Simulation summary

r2SCAN+rVV10 predicts that Ag2CsLiPo2 [C2/m] has a calculated least direct gap of 0.46 eV. r2SCAN+rVV10 gives As3Cs6In [P21/m] a bulk modulus of 18 GPa. r²SCAN gives C5VW4 [R-3m] a volume of 10.1 Å³/atom. DFT-LDA gives Fe substituting for Co in Heusler MnCo2Si [Fm-3m] (12.5% Fe) a lattice constant a of 5.507 Å, a mean distance from the doped site to its 8 nearest neighbours of 2.380 Å and a change in volume per atom of -0.343 %. Experiment gives InP (F-43m) a volume of 25.03 Å³/atom (diffraction). GGA-PBE predicts that zinc-blende InP [F-43m] has a volume of 26.3 Å³/atom. GGA-PBE gives PPaPt [P-6m2] a net magnetic moment of 0.00 μB/atom. a learned potential, on a structure that the potential relaxed and DFT didn't gives BeLa2O4 [C2/m] a volume by a learned potential, on a structure that it relaxed and DFT didn't of 12.83 Å³ per atom, a formation energy by a learned potential, on a structure that it relaxed and DFT didn't of -3.487 eV per atom and an energy above rivals by a learned potential, on a structure that it relaxed and DFT didn't of 90 meV per atom. GGA-PBE predicts that Mo2W [Fmmm] has a lowest optical phonon at the zone centre (negative if imaginary) of 127.3 cm⁻¹. r2SCAN+U gives FeLiO7P2 [C2] a formation energy of -2.38 eV/atom. r²SCAN predicts that CoMoO5P [C2/c] has a volume of 11.7 Å³/atom. As measured, Pt (Fm-3m) has a plasma energy of 5.15 eV (fcc, optical). GGA-PBE gives fcc Pt a density of states within about 0.2 eV of the Fermi level of 1.787 states/eV per atom, a mean Fermi velocity of 4.356 10⁵ m/s, a Drude plasma energy (mean over directions) of 8.908 eV and a resistivity times mean free path, ρλ (mean over directions) of 3.457 10⁻¹⁶ Ω m². DFT-LDA gives InS2Tl-II [R-3m] (remark: doubtful: it includes the strain energy of another functional's geometry) a formation energy of -0.61 eV/atom.